DFT results

Formula, Symmetry, Case, experimental value, Method, Result
LaRh3B2, P6/mmm, -, "Sommerfeld coefficient = 11.82 mJ/(mol K²) (from the heat capacity, on a polycrystal)", PBEsol with the coupling to phonons, electronic specific heat coefficient γ 12.40 mJ/(mol K²)
Li3V2OF7, Cm, -, -, "harmonic phonons (r2SCAN+U, with PBEsol+U's Born charges)", "S_vib (298 K, r2SCAN+U) 252 J/(mol K); min ωph(q) over cell-doubling q (r2SCAN+U, < 0 if imaginary) 43 cm-1; upper limit over lower limit of the lowest-frequency gap in the r2SCAN+U phonon spectrum (set to 1 without a gap) 1; r2SCAN+U wavenumber of the highest optical mode at Γ excluding the non-analytical term 657 cm-1; wavenumber of the largest imaginary mode at the r²SCAN+U level (written as negative, 0 if absent) 0 cm-1; minimum Γ-point optical phonon frequency using r2SCAN with a Hubbard U correction (imaginary modes negative) 133 cm-1"
BaPd2Si, Pmmn, -, -, "r2SCAN, harmonic, at constant volume", CV(298 K) from r2SCAN harmonic phonons 94.8 J/(mol K)
NaCaCl3, Imm2, -, -, "PBEsol, harmonic", edge ratio ν_high/ν_low of the lowest-frequency vibrational band gap calculated with PBEsol (1 if no gap opens) 1; phonon zero-point energy (ZPE) with the PBEsol functional 27.8 meV/atom; vibrational entropy at 298 K (PBEsol) 182.5 J/(mol K)
ScZrN2, R-3m, -, -, "PBEsol, quasi-harmonic to first order, at constant pressure, with the electrons' part, if any", constant-pressure heat capacity at 300 K calculated with PBEsol 78.4 J/(mol K)
tetragonal TiH2, -, under 6 GPa pressure, "TiH2 (Fm-3m) at ambient pressure: linear thermal expansion coefficient = 12.53 10⁻⁶/K (powder, 303 to 673 K, in-situ EXAFS); TiH2 (I4/mmm) at ambient pressure: heat capacity = 30.3 J/(mol K) (298.15 K), standard entropy = 29.7 J/(mol K) (298.15 K)", PBEsol, lowest optical-branch frequency at the BZ center (negative for an imaginary mode) 1203 cm-1; average linear thermal expansion coefficient at 300 K 4.543 ppm/K; mode-averaged Grüneisen parameter at T = 300 K 1.063; Cp(300 K) 26.763 J/(mol K); standard entropy at 298.15 K 25.932 J/(mol K)
zinc-blende CdTe, F-43m, -, "linear thermal expansion coefficient = 4.9 10⁻⁶/K (300 K), Grüneisen parameter = 0.52 (high-temperature value, thermal expansion), heat capacity = 50.21 J/(mol K) (298.15 K), standard entropy = 100 J/(mol K) (single crystal, 298 K)", PBEsol, average linear thermal expansion coefficient at 300 K 5.446 ppm/K; mode-averaged Grüneisen parameter at T = 300 K 0.576; Cp(300 K) 48.84 J/(mol K); standard entropy at 298.15 K 94.88 J/(mol K)
LaAu3In4, P4/mmm, element: La, -, "PBEsol, harmonic", "edge ratio ν_high/ν_low of the lowest-frequency vibrational band gap calculated with PBEsol (1 if no gap opens) 1; phonon zero-point energy (ZPE) with the PBEsol functional 17.8 meV/atom; vibrational entropy at 298 K (PBEsol) 381.6 J/(mol K); harmonic Cv(298 K) from PBEsol 195.2 J/(mol K); phonon band centre of the La sublattice (DFT-PBEsol) 67 cm-1; 1D u_rms (La, 298 K, PBEsol) 0.121 Å"
O3-NaRhO2, R-3m, -, -, PET-OMAD-S (machine-learned potential), lowest optical-branch frequency at the BZ center (negative for an imaginary mode) 172.6 cm-1; average linear thermal expansion coefficient at 300 K 14.96 ppm/K; mode-averaged Grüneisen parameter at T = 300 K 1.745; Cp(300 K) 80.20 J/(mol K); standard entropy at 298.15 K 72.32 J/(mol K)
rock-salt LiBr, Fm-3m, under 15 GPa pressure, "LiBr (Fm-3m) at ambient pressure: linear thermal expansion coefficient = 49.8 10⁻⁶/K (300 K), Grüneisen parameter = 1.7 (298.15 K, thermodynamic), heat capacity = 12 cal/(mol K) (298 K), standard entropy = 74.27 J/(mol K) (298.15 K)", PET-OMAD-S (machine-learned potential), average linear thermal expansion coefficient at 300 K 21.49 ppm/K; mode-averaged Grüneisen parameter at T = 300 K 2.028; Cp(300 K) 45.36 J/(mol K); standard entropy at 298.15 K 55.34 J/(mol K)
w-BN, P63mc, -, "linear thermal expansion coefficient = 2.7 10⁻⁶/K (wurtzite, 296 K), linear thermal expansion coefficient = 2.3 10⁻⁶/K (wurtzite, in the basal plane, 300 K), linear thermal expansion coefficient = 2.6 10⁻⁶/K (wurtzite, along c, 300 K), heat capacity = 16.63 J/(mol K) (wurtzite, 298 K)", PET-OMAD-S (machine-learned potential), lowest optical-branch frequency at the BZ center (negative for an imaginary mode) 446.0 cm-1; average linear thermal expansion coefficient at 300 K 1.838 ppm/K; CTE perpendicular to c at 300 K 1.580 ppm/K; c-axis coefficient of thermal expansion (CTE) at 300 K 2.353 ppm/K; mode-averaged Grüneisen parameter at T = 300 K 0.836; Cp(300 K) 17.088 J/(mol K)
defect chalcopyrite ZnGa2Se4, I-4, -, "ZnGa2Se4 (phase not stated): heat capacity = 166.6 J/(mol K) (300 K, smoothed values)", PBEsol, lowest optical-branch frequency at the BZ center (negative for an imaginary mode) 77.33 cm-1; average linear thermal expansion coefficient at 300 K 8.640 ppm/K; mode-averaged Grüneisen parameter at T = 300 K 0.664; Cp(300 K) 165.90 J/(mol K); standard entropy at 298.15 K 253.82 J/(mol K)